At the MACE-MPA-0 (machine-learned potential) level, VRuNiGa (space group #119) (remark: without LO-TO splitting) shows a highest zone-center phonon of 218 cm-1. At the r2SCAN meta-GGA level, La2S3 (space group #70) (remark: without LO-TO splitting) shows a highest zone-center phonon of 289 cm-1. According to r2SCAN meta-GGA, CaWO4 (space group I41/a) (remark: without LO-TO splitting) has a highest zone-center phonon of 926 cm-1. Experimentally, CaWO4 (I41/a) has a highest zone-centre phonon of 912 cm⁻¹ (scheelite, quoted from earlier observation). At the PET-OMAD-S (machine-learned potential) level, CaPtCuGa2 (space group #119) (remark: without LO-TO splitting) shows a highest zone-center phonon of 226 cm-1. According to PET-OMAD-S (machine-learned potential), VB3 (space group #166) (remark: without LO-TO splitting) has a highest zone-center phonon of 978 cm-1. At the DFT (PBEsol) level, CsH2SI (space group Pmma) (remark: without LO-TO splitting) shows a highest zone-center phonon of 2321 cm-1. At the HSEsol level, HfS (space group #194) (remark: without LO-TO splitting) shows a highest zone-center phonon of 339 cm-1. According to r2SCAN meta-GGA, Cu2AuPS4 (space group #121) (remark: has imaginary modes; without LO-TO splitting) has a highest zone-center phonon of 464 cm-1. According to r2SCANh, Ag15Ge2P15N32 (space group P1) (remark: without LO-TO splitting) has a highest zone-center phonon of 1155 cm-1. According to r2SCAN meta-GGA, AgAlSbS4 (space group #74) (remark: has imaginary modes; without LO-TO splitting) has a highest zone-center phonon of 377 cm-1. According to DFT (PBEsol), In2Ga2N3As (space group Pmm2) (+2.4% biaxial strain in the (010) plane) (remark: without LO-TO splitting) has a highest zone-center phonon of 529 cm-1. At the PET-MAD-S 1.6+D3(BJ) (machine-learned potential) level, BaSrAl2F10 (space group #44) (remark: without LO-TO splitting) shows a highest zone-center phonon of 851 cm-1. At the DFT (PBEsol) level, NaPS2 (space group #15) (remark: without LO-TO splitting) shows a highest zone-center phonon of 466 cm-1. At the PET-OMAD-S (machine-learned potential) level, Ti2ZrMoN4 (space group #187) (remark: without LO-TO splitting) shows a highest zone-center phonon of 568 cm-1. At the B3LYP level, K2ZnGeCl6 (space group #146) (+3% biaxial strain in the (10-10) plane) (remark: without LO-TO splitting) shows a highest zone-center phonon of 333 cm-1. According to DFT (PBEsol), VMo (space group #74) (remark: without LO-TO splitting) has a highest zone-center phonon of 297 cm-1. At the PET-OMat-S (machine-learned potential) level, MgZn2WAs4 (space group #121) (remark: without LO-TO splitting) shows a highest zone-center phonon of 260 cm-1. According to DFT (PBEsol), SrGeCl6 (space group Fm-3m) (remark: without LO-TO splitting) has a highest zone-center phonon of 340 cm-1. At the MACE-MPA-0 (machine-learned potential) level, Ga3B2NP4 (space group R3m) (remark: without LO-TO splitting) shows a highest zone-center phonon of 520 cm-1. At the HSE06 hybrid DFT level, Be3ZnSeTe3 (space group #6) (-1% biaxial strain in the (100) plane) (remark: without LO-TO splitting) shows a highest zone-center phonon of 534 cm-1. At the AM05 level, tetragonal Na3PS4 (space group P-421c) (remark: without LO-TO splitting) shows a highest zone-center phonon of 553 cm-1. As measured, Na3PS4 (P-421c) has a highest zone-centre phonon of 570 cm⁻¹ (powder, 100 K, Raman). At the PET-OMAD-S (machine-learned potential) level, WMoSe6 (space group #156) (remark: without LO-TO splitting) shows a highest zone-center phonon of 303 cm-1. At the MACE-MPA-0 (machine-learned potential) level, rhombohedral Ni3C (+2.4% biaxial strain in the (0001) plane) (remark: without LO-TO splitting) shows a highest zone-center phonon of 595 cm-1. According to PET-OMAD-S (machine-learned potential), HfNb2Mo3 (space group #123) (remark: without LO-TO splitting) has a highest zone-center phonon of 230 cm-1. At the r2SCAN+U level, VMoF6 (space group #225) (remark: has imaginary modes; without LO-TO splitting) shows a highest zone-center phonon of 674 cm-1. According to r2SCAN+rVV10, CsRbWS4 (space group #11) (remark: without LO-TO splitting) has a highest zone-center phonon of 489 cm-1. According to DFT (PBEsol), NbFePt2 (space group P4/mmm) (remark: without LO-TO splitting) has a highest zone-center phonon of 205 cm-1. At the PET-OMat-S (machine-learned potential) level, Sn3CdS4 (space group #215) (remark: without LO-TO splitting) shows a highest zone-center phonon of 244 cm-1. At the r2SCAN meta-GGA level, Ba7Nb(BO3)6 (space group #148) (remark: without LO-TO splitting) shows a highest zone-center phonon of 1321 cm-1. According to DFT (PBEsol), Heusler Co2MnGa (space group #225) (remark: without LO-TO splitting) has a highest zone-center phonon of 270 cm-1. When Co2MnGa (Fm-3m) is measured, the highest zone-centre phonon is 260 cm⁻¹ (film, room-temperature infrared reflectance and transmittance). According to r2SCAN meta-GGA, MnFe4Co2Pd (space group I4/mmm) (remark: without LO-TO splitting) has a highest zone-center phonon of 312 cm-1. According to r2SCAN+D3(BJ), LiSe8 (space group C2/m) (remark: without LO-TO splitting) has a highest zone-center phonon of 373 cm-1.